Calculated properties

Calculations on CaAgCl3 (space group P-31m, #162) with PBEsol yield a lowest Γ-point phonon frequency excluding acoustic modes (imaginary reported as negative) of 32.25 cm^-1, a direction-averaged optical dielectric constant of 3.413, a static refractive index n(0) averaged over directions of 1.847 and a n_e − n_o of -0.071.

Calculations on CdO (cadmium monoxide) (space group I4/m, #87) (+2.4% uniaxial strain along [100]) with PET-OMAD-S (machine-learned potential) yield a V/N of 19 A^3/atom. Experiment gives unstrained CdO (Fm-3m) a volume of 12.95 Å³/atom (diffraction).

Calculations on conduction-band electrons in TiSnO4 (space group Cmmm, #65) with HSE06 + spin-orbit coupling yield a peak thermoelectric power factor per relaxation time at room temperature of 3.2 ×10¹⁰ W/(m K² s), a peak thermoelectric power factor per relaxation time at 600 K of 8.6 ×10¹⁰ W/(m K² s) and a peak thermoelectric power factor per relaxation time at 900 K of 15 ×10¹⁰ W/(m K² s).

With r2SCAN+rVV10, we obtain for Ba2P7Cl (space group P2_1/m, #11) a calculated band gap E_g of 1.6 eV.

Calculations on Cs2AuVS4 (space group Fddd, #70) with r2SCAN+rVV10 yield an energy above the convex hull of 16 meV per atom, an E_coh per atom of 3.94 eV per atom, a ρ_calc of 4.55 g/cc and a ΔE_f with SOC of -1.111 eV per atom.

Calculations on YNbON2 (space group P1, #1) with r2SCAN shifted to the HSE06 gap yield a calculated absorption edge offset above E_g of 0.47 eV, a photon energy hν at the 10 per micron onset of direct absorption of 3.07 eV, an α at 589 nm (direct transitions only) of 0.00 per μm and an ideal solar cell efficiency for a 0.5 μm thick absorber with direct absorption only of 6.4 %.

Calculations on the (001) face of (NH4)3KSn4F12 (space group P1, #1) with r²SCAN yield an E_surf of 0.1 J m⁻².

Calculations on Rb2HgPuCl6 (space group P-1) with r2SCAN+rVV10 yield an absolute value of the spin moment μ_S at the Pu site (SOC included) of 3.69 Bohr magnetons and a total spin magnetic moment with spin-orbit coupling of 3.84 μB per formula unit.

Calculations on Nb3Fe (space group Pm-3n, #223) with r²SCAN yield a net spin moment of 0.0 μ_B/atom.

Calculations on EuMn7O12 (space group Im-3, #204) with r2SCAN+U yield an Im ε_inter at ħω = 0.5 eV of 13, an Im ε_inter at ħω = 0.75 eV of 12, an Im ε_inter at ħω = 1 eV of 9.6, an Im ε_inter at ħω = 1.25 eV of 5.2, an Im ε_inter at ħω = 1.5 eV of 3.3 and an Im ε_inter at ħω = 2 eV of 2.3.

With r²SCAN, we obtain for Y6In2ON (space group Fm-3m, #225) a density of states at the Fermi level of 0.46 per eV per atom.

Calculations on K2FeF5 (space group Pnma) with r2SCAN+U yield a nearest-neighbour Fe–F distance of 1.89 Å and a nearest-neighbour K–F distance of 2.61 Å.